First-principles data

Formula, Symmetry, System, Theory, Remark, Result, measured
intermetallic IrNi5, "P-62m, No. 189", -0.75% biaxial strain in the (0001) plane, PBEsol+DMFT, -, electronic heat capacity coefficient 54.156 mJ/(mol K²), -
intermetallic Ti4RuPd, "P4/mmm, No. 123", -, PBEsol+DMFT, -, electronic heat capacity coefficient 12.330 mJ/(mol K²), -
intermetallic Ta5Nb2Fe, "Pbam, No. 55", -, DFT-r2SCAN, -, energy above the convex hull 57 meV/atom; atomization energy per atom 7.14 eV/atom; electronic DOS g(E_F) 0.93 per eV per atom; unrenormalized Sommerfeld coefficient γ_0 17.60 mJ/(mol K²); density 13.84 g/cm3; ΔH_f (incl. SOC) 0.023 eV/atom, -
intermetallic V8W, "I4/mmm, No. 139", -, PBEsol+DMFT, -, electronic heat capacity coefficient 39.312 mJ/(mol K²), -
intermetallic RhPt4, "I4/m, No. 87", -, DFT-r2SCAN, -, energy above the convex hull 0.0 meV/atom; atomization energy per atom 5.65 eV/atom; electronic DOS g(E_F) 1.26 per eV per atom; unrenormalized Sommerfeld coefficient γ_0 14.85 mJ/(mol K²); density 19.48 g/cm3; ΔH_f (incl. SOC) -0.023 eV/atom, -
GeTi2SiSb2, "P-4m2, No. 115", -, PBEsol+DMFT, -, electronic heat capacity coefficient 6.948 mJ/(mol K²), -
K2NiF4-type Ba2ZrO4, -, -, "r²SCAN, quasi-harmonic to first order, at constant pressure, with the electrons' part, if any", -, heat capacity at constant pressure at 300 K (r2SCAN) 152.6 J/(mol K), -
NiRhPdPt, I-4m2, -, DFT-r2SCAN, -, energy above the convex hull 62 meV/atom; atomization energy per atom 4.98 eV/atom; electronic DOS g(E_F) 0.93 per eV per atom; unrenormalized Sommerfeld coefficient γ_0 8.76 mJ/(mol K²); density 13.87 g/cm3; ΔH_f (incl. SOC) -0.007 eV/atom, -
intermetallic MnCo2Ni5, "Fmm2, No. 42", -, DFT-r2SCAN, -, energy above the convex hull 47 meV/atom; atomization energy per atom 4.56 eV/atom; electronic DOS g(E_F) 0.74 per eV per atom; unrenormalized Sommerfeld coefficient γ_0 14.00 mJ/(mol K²); density 8.84 g/cm3, -
intermetallic Mg3CuGa3, "C2/m, No. 12", -, DFT-r2SCAN, -, energy above the convex hull 30 meV/atom; atomization energy per atom 2.67 eV/atom; electronic DOS g(E_F) 0.31 per eV per atom; unrenormalized Sommerfeld coefficient γ_0 5.11 mJ/(mol K²); density 4.50 g/cm3, -
intermetallic Y3Co6Al2, "Im-3m, No. 229", -, DFT-r2SCAN, -, energy above the convex hull 26 meV/atom; atomization energy per atom 4.61 eV/atom; electronic DOS g(E_F) 0.82 per eV per atom; unrenormalized Sommerfeld coefficient γ_0 21.2 mJ/(mol K²); density 6.33 g/cm3, -
chalcopyrite CuGaTe2, I-42d, -, harmonic phonons in HSE06 (as a correction to r²SCAN's), -, "vibrational entropy at 298 K (HSE06) 161.2 J/(mol K); isochoric phonon heat capacity at 298 K (harmonic, HSE06 hybrid functional) 96.0 J/(mol K); ω_upper/ω_lower of the lowest phonon gap (HSE06, 1 if none) 1.17; HSE06 hybrid-functional frequency of the top Gamma-point mode excluding the LO shift 209 cm^-1; wavenumber of the largest imaginary mode at the HSE06 level (written as negative, 0 if absent) 0 cm^-1; HSE06 frequency of the softest zone-centre optic mode (negative when imaginary) 58 cm^-1", -
Ag5Al2, C2/c, -, "r²SCAN, harmonic", -, "vibrational entropy S_vib at 298 K (r2SCAN) 273.0 J/(mol K); r2SCAN maximum zone-center phonon frequency without the nonanalytic correction 250 cm^-1; frequency of the leading phonon instability in r²SCAN (negative, 0 if no mode is unstable) 0 cm^-1; lowest optical phonon frequency ω_opt(Γ) in r2SCAN (< 0 if imaginary) 58 cm^-1; r²SCAN mean phonon frequency 134 cm^-1; r2SCAN ZPE 24.9 meV/atom", -
Y3CoTe, P21/m, "(010) surface, 5.8 Å film", PBEsol+DMFT, -, electronic heat capacity coefficient 17.640 mJ/(mol K²), -
intermetallic CaCuAuGa2, "I-4m2, No. 119", -, DFT-r2SCAN, -, energy above the convex hull 77 meV/atom; atomization energy per atom 3.46 eV/atom; electronic DOS g(E_F) 0.42 per eV per atom; unrenormalized Sommerfeld coefficient γ_0 4.95 mJ/(mol K²); density 7.70 g/cm3; ΔH_f (incl. SOC) -0.460 eV/atom, -
intermetallic ScMn2, "Fd-3m, No. 227", -, DFT-r2SCAN, -, energy above the convex hull 0.0 meV/atom; atomization energy per atom 3.63 eV/atom; electronic DOS g(E_F) 0.65 per eV per atom; unrenormalized Sommerfeld coefficient γ_0 4.62 mJ/(mol K²); density 4.94 g/cm3, -
Sm9Sb5O5, "P4/n, No. 85", -, DFT-r2SCAN, 4f levels left out, electronic DOS g(E_F) 0.24 per eV per atom; unrenormalized Sommerfeld coefficient γ_0 10.8 mJ/(mol K²); density 7.38 g/cm3; N(E_F) with SOC 0.25 per eV per atom, -
Pt5Al3 with Zn on 5 of 12 Al sites, -, -, DFT-r2SCAN, -, volume change relative to the constituent elements -5.25 %; formation enthalpy ΔH_f -0.801 eV/atom; E_hull (compound itself excluded from the hull) -0.0016 eV/atom, -
NbVTe2Cl6O2F8, "Pm, No. 6", temperature: 300, "self-consistent phonons (a learned potential corrected by r²SCAN+rVV10, on DFT's structure as the potential relaxed it when warm)", -, SCPH phonon entropy S_ph(300 K) from an ML potential with an r²SCAN correction 572 J/(mol K); SCPH anharmonicity σ at T = 300 K excluding zero-point fluctuations (interatomic potential corrected to the r2SCAN level) 0.26, -
amorphous Ge0.5Si0.08Se0.42, -, -, r²SCAN+rVV10, a learned potential made the glass, vibrational entropy S_vib at 300 K 4.45 k_B per atom; phonon zero-point energy 30.8 meV/atom, -
intermetallic SrAg2Ga6, "Immm, No. 71", -, DFT-r2SCAN, -, energy above the convex hull 100 meV/atom; atomization energy per atom 2.90 eV/atom; electronic DOS g(E_F) 0.32 per eV per atom; unrenormalized Sommerfeld coefficient γ_0 6.84 mJ/(mol K²); density 6.45 g/cm3, -
monoclinic Ag2CO3, -, -, PET-OMAD-S (machine-learned potential), -, lowest q = 0 optical phonon frequency ν_opt (minus sign if imaginary) 18.81 cm^-1; direction-averaged CLTE at 300 K 21.73 ×10⁻⁶ K⁻¹; Grüneisen parameter at 300 K 1.360; C_p at 300 K 109.80 J/(mol K); S_298.15 160.80 J/(mol K), "heat capacity 112.3 J/(mol K) (298.15 K, evaluated compilation), standard entropy 167 J/(mol K) (298.15 K, evaluated compilation)"
intermetallic SrPt3In2, "P6/mmm, No. 191", -, DFT-r2SCAN, -, energy above the convex hull 24 meV/atom; atomization energy per atom 4.70 eV/atom; electronic DOS g(E_F) 0.27 per eV per atom; unrenormalized Sommerfeld coefficient γ_0 3.84 mJ/(mol K²); density 11.93 g/cm3; ΔH_f (incl. SOC) -0.727 eV/atom, -
intermetallic Pd3Cu13, "Amm2, No. 38", -, "r²SCAN, quasi-harmonic to first order, at constant pressure, with the electrons' part, if any", -, heat capacity at constant pressure at 300 K (r2SCAN) 392 J/(mol K), -